{"compound": "C12H8O2S", "space_group": "P21", "method": "r²SCAN+rVV10", "mean Bader charge (C) [e]": 0.11, "mean Bader charge (H) [e]": 0.09, "mean Bader charge (O) [e]": -1.17, "mean Bader charge (S) [e]": 0.27}
{"compound": "AgCdAlTe3", "space_group": "Cm, no. 8", "system": "+1.6% biaxial strain in the (001) plane, other dimensions held", "method": "DFT-r2SCAN", "remark": "doubtful", "hole mass (harmonic mean over directions) [m_e]": 0.672}
{"compound": "Ru2Si3", "space_group": "I4/mmm", "system": "on the lattice of Ru2Al3", "method": "DFT-PBEsol", "density of states within about 0.2 eV of the Fermi level [states/eV per atom]": 0.882}
{"compound": "P2S7", "space_group": "P21/c", "method": "r²SCAN+rVV10", "vibrational free energy (50 K) [meV/atom]": 51, "vibrational free energy (100 K) [meV/atom]": 48, "vibrational free energy (200 K) [meV/atom]": 32, "vibrational free energy (298 K) [meV/atom]": 8, "vibrational free energy (600 K) [meV/atom]": -104, "vibrational free energy (1000 K) [meV/atom]": -311}
{"compound": "BaSrMgBi2", "space_group": "Cmc21, no. 36", "method": "r²SCAN+rVV10", "distance to the next valence band [eV]": 0.13}
{"compound": "W2Mo2SSe7", "space_group": "P3m1, no. 156", "system": "+0.5% biaxial strain in the (0001) plane", "method": "rev-vdW-DF2", "hole mass (harmonic mean over directions) [m_e]": 1.144, "energy relative to the unstrained cell [meV/atom]": 0.645, "mean in-plane stress, positive in tension [GPa]": 1.117}
{"compound": "Ga2S3", "space_group": "Imm2", "method": "DFT-PBEsol", "remark": "without LO-TO splitting", "highest zone-center phonon frequency [cm-1]": 392, "measured": "Ga2S3 (Cc): highest zone-centre phonon 407 cm⁻¹ (powder, Raman scattering)"}
{"compound": "Pd2In2Al", "space_group": "P-3m1, no. 164", "method": "DFT-r2SCAN", "field gradient Vzz (In) [×10²¹ V/m²]": -9.56, "field gradient's asymmetry (In)": 0.00, "quadrupole coupling size (In) [MHz]": 178, "highest NQR line (In) [MHz]": 29.7, "field gradient Vzz (Al) [×10²¹ V/m²]": 4.28, "field gradient's asymmetry (Al)": 0.00}
{"compound": "CdZnS2", "space_group": "I-42d", "method": "DFT-r2SCAN", "remark": "signs depend on the cell's orientation", "electrons' part of the Pockels coefficient (r63) [pm/V]": -1.72, "electrons' part of the Pockels coefficient (r41) [pm/V]": -1.74}
{"compound": "La3PdGa3Ge2", "space_group": "P-62m, no. 189", "method": "DFT-r2SCAN", "reflectance (450 nm) [%]": 53, "reflectance (550 nm) [%]": 57, "reflectance (633 nm) [%]": 56, "reflectance (650 nm) [%]": 56}
{"compound": "BaZn3", "space_group": "Cmcm, no. 63", "method": "DFT-r2SCAN", "volume [Å³/atom]": 23.8}
{"compound": "TiV2Mn3", "space_group": "P4/mmm, no. 123", "system": "on the lattice of TiNb2Mn3", "method": "PET-OMat-S (machine-learned potential)", "lowest optical phonon at the zone centre (negative if imaginary) [cm⁻¹]": 94.21}
{"compound": "Mg4FeO5", "space_group": "P-1, no. 2", "method": "r²SCAN+U", "net magnetic moment [μB/atom]": 0.00}
{"compound": "LaPtBiO6", "space_group": "P312, no. 149", "method": "DFT (LDA)", "lowest optical phonon at the zone centre (negative if imaginary) [cm⁻¹]": 89.56, "mean electronic relative permittivity": 6.664, "long-wavelength refractive index (mean over directions)": 2.581, "birefringence (extraordinary less ordinary index)": -0.573}
{"compound": "Zn3BeS4", "space_group": "I-42m, no. 121", "system": "electron transport", "method": "HSE06 + SOC", "highest power factor over relaxation time (with a coefficient of at least 100 microvolt per K, 300 K) [×10¹⁰ W/(m K² s)]": 2.0, "highest power factor over relaxation time (with a coefficient of at least 100 microvolt per K, 600 K) [×10¹⁰ W/(m K² s)]": 14}
{"compound": "SiO2-CaO glass (molar ratio 87:13)", "method": "r²SCAN+rVV10", "remark": "a learned potential made the glass", "Cahill-Pohl minimum thermal conductivity at 300 K [W/(m K)]": 1.0, "Cahill-Pohl minimum thermal conductivity at high temperature [W/(m K)]": 1.1, "longitudinal speed of sound [km/s]": 5.77, "transverse speed of sound [km/s]": 3.37}
{"compound": "MoRh2Al", "space_group": "I4/mmm, no. 139", "method": "optPBE-vdW", "density of states within about 0.2 eV of the Fermi level [states/eV per atom]": 0.927, "mean Fermi velocity [10⁵ m/s]": 2.638, "spin polarisation near the Fermi level [%]": -2.86, "largest spin moment on one atom [μB]": 0.111, "Drude plasma energy (mean over directions) [eV]": 4.399, "Drude plasma energy (in the basal plane) [eV]": 4.648}
{"compound": "La5RhZn4", "space_group": "P4/mmm, no. 123", "method": "DFT-r2SCAN", "calculated band gap [eV]": 0.00}
{"compound": "trigonal CaMg2Sb2(0001)/rhombohedral Ba3Nb2O8(0001)", "method": "r²SCAN+rVV10", "work of separation [J/m²]": 0.84, "shortest distance across [Å]": 2.01, "interface dipole [eV]": 2.07}
{"compound": "ZnO/In2O3-doped SnO2 glass (14.7 mol% ZnO and 5.3 mol% In2O3)", "method": "r²SCAN+rVV10", "remark": "a learned potential made the glass", "density [g/cm³]": 6.63}
{"compound": "TiVCu", "space_group": "P4/nmm, no. 129", "method": "DFT-r2SCAN", "remark": "The state that began with all its spins parallel has lost its moments, and lies 17 meV per spin above this order in r2SCAN, which is far less than parallel spins do in the model. So its spins don't follow the model, and none of these values can be relied on", "Curie Weiss temperature [K]": -509}
{"compound": "Sr2MgBiSb", "space_group": "Cmc21", "method": "r²SCAN and r²SCAN+rVV10", "electronic permittivity": 8.99, "ionic permittivity": 5.75, "refractive index": 3.00, "birefringence": 0.063, "reflectance below the gap": 0.250, "electronic polarisability [Å³ per formula unit]": 30.1}
{"compound": "Ag2Ge2Sb2Se5S", "space_group": "Pc", "method": "DFT-r2SCAN", "volume [Å³/atom]": 25.4}
{"compound": "europium(II) selenide", "space_group": "Pm-3m, no. 221", "method": "r²SCAN+rVV10", "bulk over shear modulus": 2.52, "longitudinal sound speed [km/s]": 3.31, "transverse sound speed [km/s]": 1.68, "mean sound speed [km/s]": 1.89, "Debye temperature [K]": 191, "minimum lattice thermal conductivity [W/(m K)]": 0.43, "measured": "EuSe (NaCl type, Fm-3m): Debye temperature 153 K (298 K, diffraction, X-ray Debye-Waller factors)"}